Computed values

FePdOTe (P4/nmm, no. 129), at 300 K
functional: r2SCAN
third- to second-order force ratio F_3/F_2 in percent at classical thermal displacements: 26
percentage contribution of four-phonon processes to the scattering of heat-carrying phonons: 15
percent of lattice heat conduction due to interband phonon tunneling: 5

FeSb(PO4)2 (P2_1/m, no. 11)
functional: r²SCAN+U+rVV10 shifted to the HSE06 gap
refractive index at 589 nm for light polarized at 35° to a: 1.88
refractive index (589 nm, 45° from c): 2.01
refractive index along the b axis at 589 nm: 2.06

Y5Ru2 (C2/c, no. 15), (001) surface plane, top layer Ru, then Y
functional: r2SCAN
surface energy σ: 1.33 J/m2

ScAlCO (P6_3mc, no. 186), point defect Si(Al)
functional: r²SCAN with HSE06 band edges
remark: further charges may be stable
trap level E_t − E_v (+1/0): 2.15 eV
trap depth E_c − E_t (+1/0): 0.02 eV

beta-white P, at 0.5 GPa
functional: r²SCAN+D3(BJ)
lowest zone-center optical phonon frequency (negative if imaginary): 23.82 cm-1

BaF2 (111)/hexagonal Co (0001)
functional: r²SCAN+rVV10
remark: this method missed its lab check
static ε_zz of the film (z along the normal): 7.38

Ba2LaNbO6 (C2/m, no. 12), +3% uniaxial strain along [010]
functional: HSE06
d_max from Nb to its first coordination shell: 2.005 Å
mean transverse strain ε_trans: -0.819 %

Nb2AlC MAX phase (P6_3/mmc, no. 194)
functional: r2SCAN
crystallographic density D_x: 6.41 g/cm^3
E_compound − E_competing phases: 1 meV atom⁻¹
cohesive energy: 6.61 eV per atom
total density of states (TDOS) at E_F: 0.39 per eV per atom
measured: density = 6.34 g/cm³ (polycrystal)

FeRh5Zn2B2 (P4/mbm, no. 127)
functional: r2SCAN
net magnetic moment μ: 0.00 μB per atom

ZnMnO2 (P3m1, no. 156)
functional: HSE06
calculated band gap: 1.70 eV

CsGaSe2 (C2/c, no. 15)
functional: r2SCAN
volume: 35.0 Å³ per atom

TaMo2O8 (Cm, no. 8)
functional: r²SCAN+U
electron m* (∥ b): 0.75 m_0
electron effective mass at 40° from c*: 2.1 m_0
m_e* (40° from [100]): 4.9 m_0

ScZrPt4Si2 (Amm2)
functional: r2SCAN
Sc-site V_zz: -1.19 ×10²¹ V/m²
(V_xx − V_yy)/V_zz at the Sc site: 0.41
magnitude of e²qQ/h at the Sc site: 6.33 MHz
highest NQR transition frequency for Sc: 1.33 MHz
Zr-site V_zz: -2.47 ×10²¹ V/m²

Pd3In2 (I4/mmm), on the lattice of Pd3Al2
functional: r2SCAN
lowest zone-center optical phonon frequency (negative if imaginary): 128.5 cm-1

Ta2VCN2 (Cm, no. 8)
functional: r2SCAN
ρ(300 K): 37.7 μΩ·cm

alpha-AlH3, at 20 GPa
functional: LDA
calculated E_g (direct): 3.320 eV
measured: AlH3 (R-3c) at ambient pressure: optical gap = 3.72 eV (powder, UV-vis diffuse reflectance absorption edge)

Sc3BiSe4Te2 (Cm, no. 8)
functional: r²SCAN+rVV10
lowest zone-center optical phonon frequency (negative if imaginary): 47.00 cm-1

CsAlBP2O8(OH) (P2_1/c, no. 14)
functional: r2SCAN
√⟨u_a²⟩ of P at 298 K: 0.063 Å
rms displacement of P along the b axis at 298 K: 0.069 Å
rms vibrational amplitude of phosphorus in the c direction at 298 K: 0.068 Å
√⟨u_a²⟩ of O at 298 K: 0.091 Å
rms displacement of O along the b axis at 298 K: 0.090 Å
rms vibrational amplitude of oxygen in the c direction at 298 K: 0.092 Å

4H-SiC (P6_3mc, no. 186), +3% shear strain between [0001] and [1-100]
functional: RS-DDH
calculated band gap: 3.10 eV
measured: unstrained SiC (4H, P63mc): band gap = 3.2 eV (scanning tunnelling spectroscopy)

ZrCuGe (Pnma, no. 62)
functional: r2SCAN
ħω_ph at 50% of cumulative ρ(77 K): 16 meV

AgIn5Se8 (001) grown on ZnTe (100)
functional: r²SCAN+rVV10 with HSE06 band edges
valence band offset E_v(film) − E_v(substrate): -1.42 eV
conduction band offset E_c(film) − E_c(substrate): -2.27 eV

Sr3PbO4 (Amm2, no. 38), +1.5% biaxial strain in the (100) plane
functional: PET-OMat-S (machine-learned potential)
strain-induced change in total energy: 3.476 meV atom⁻¹
average in-plane stress (σ_xx + σ_yy)/2 (tensile > 0): 2.004 GPa

Zn4(C2O4)(PO4)2·2H2O (P2_1/c, no. 14)
functional: r²SCAN+rVV10
second-order elastic constant C46: 10.6 GPa

Pu5Os3 (I4/mcm)
functional: r2SCAN
density of states at the Fermi energy including spin-orbit interaction: 1.60 per eV per atom